Calculated properties

Task: estimate the MACE-MPA-0 (machine-learned potential) result for MoNiSi4 in R-3m, rhombohedral (remark: doubtful: it relaxed to a cell whose proportions differ from the given one's by over 8%).
Answer: elastic constant C44 118.0 GPa

Task: estimate the PET-OMAD-S (machine-learned potential) result for D0c AlPt3.
Answer: elastic constant C44 106.0 GPa, maximum phonon frequency at Γ (simulation cell) 257.8 cm⁻¹, VRH Poisson's ratio 0.333, longitudinal acoustic velocity (polycrystalline average) 4.446 km s⁻¹, vt (polycrystal) 2.226 km s⁻¹ and Debye temperature from elastic constants 304.7 K

Q: What does DFT (PBEsol) give for Al2As2BSb in I-4m2, tetragonal?
A: The elastic constant C44 is 43.22 GPa, the VRH Poisson's ratio is 0.278, the estimated Vickers hardness (empirical correlation) is 5.992 GPa, the longitudinal acoustic velocity (polycrystalline average) is 5.460 km s⁻¹, the vt (polycrystal) is 3.028 km s⁻¹ and the Debye temperature from elastic constants is 361.1 K.

Q: What does EAM (force field) give for Al3CoCu in P3m1, trigonal?
A: The elastic constant C44 is 21.26 GPa, the VRH Poisson's ratio is 0.416, the longitudinal acoustic velocity (polycrystalline average) is 5.080 km s⁻¹, the vt (polycrystal) is 1.923 km s⁻¹ and the Debye temperature from elastic constants is 259.2 K.

Task: estimate the DFT (PBE) result for Pt.
Answer: elastic constant C44 70.63 GPa, VRH Poisson's ratio 0.390, longitudinal acoustic velocity (polycrystalline average) 4.011 km s⁻¹, vt (polycrystal) 1.703 km s⁻¹ and Debye temperature from elastic constants 229.2 K
Measurements on it find a C44 of 76.5 GPa (fcc), a Poisson's ratio of 0.387 (annealed), a longitudinal speed of sound of 3.96 km/s (298 K), a transverse speed of sound of 1730 m/s (293 K) and a Debye temperature of 225 K (average value).

Q: What does DFT (PBEsol) give for NaS2Y in R-3m, rhombohedral?
A: The elastic constant C44 is 26.73 GPa, the VRH Poisson's ratio is 0.232, the longitudinal acoustic velocity (polycrystalline average) is 5.250 km s⁻¹, the vt (polycrystal) is 3.102 km s⁻¹ and the Debye temperature from elastic constants is 364.7 K.

Q: What does PET-OMAD-S (machine-learned potential) give for low-temperature Ir2LaSi2?
A: The elastic constant C44 is 110.8 GPa, the VRH Poisson's ratio is 0.227, the longitudinal acoustic velocity (polycrystalline average) is 5.110 km s⁻¹, the vt (polycrystal) is 3.038 km s⁻¹ and the Debye temperature from elastic constants is 387.6 K.

Q: What does PET-OMAD-S (machine-learned potential) give for HfS4Sn in I-4, tetragonal?
A: The elastic constant C44 is 11.14 GPa, the VRH Poisson's ratio is 0.250, the longitudinal acoustic velocity (polycrystalline average) is 2.284 km s⁻¹, the vt (polycrystal) is 1.318 km s⁻¹ and the Debye temperature from elastic constants is 143.5 K.

Task: estimate the PET-OMAD-S (machine-learned potential) result for CuNb2Ru in P4/mmm, tetragonal.
Answer: elastic constant C44 74.53 GPa, VRH Poisson's ratio 0.388, longitudinal acoustic velocity (polycrystalline average) 5.021 km s⁻¹, vt (polycrystal) 2.148 km s⁻¹ and Debye temperature from elastic constants 292.2 K

Q: What does PET-OMAD-S (machine-learned potential) give for CHfTi in R3m, rhombohedral?
A: The elastic constant C44 is 36.39 GPa, the VRH Poisson's ratio is 0.295, the longitudinal acoustic velocity (polycrystalline average) is 4.795 km s⁻¹, the vt (polycrystal) is 2.586 km s⁻¹ and the Debye temperature from elastic constants is 352.1 K.

Q: What does SevenNet-0 (machine-learned potential) give for CMo2N2Ti in P-6m2, hexagonal?
A: The elastic constant C44 is 79.48 GPa, the VRH Poisson's ratio is 0.355, the longitudinal acoustic velocity (polycrystalline average) is 7.676 km s⁻¹, the vt (polycrystal) is 3.635 km s⁻¹ and the Debye temperature from elastic constants is 558.8 K.

Task: estimate the r2SCAN meta-GGA result for Nb3Ti in P4/mmm, tetragonal.
Answer: elastic constant C44 -1.10 GPa, orientationally averaged unscreened plasma frequency 6.937 eV, ab-plane unscreened plasma frequency 7.242 eV, intraband plasma frequency ωp (E ∥ c) 6.282 eV, directionally averaged resistivity–mean free path product 4.871 10⁻¹⁶ Ω m² and in-plane ρλ product 4.468 10⁻¹⁶ Ω m²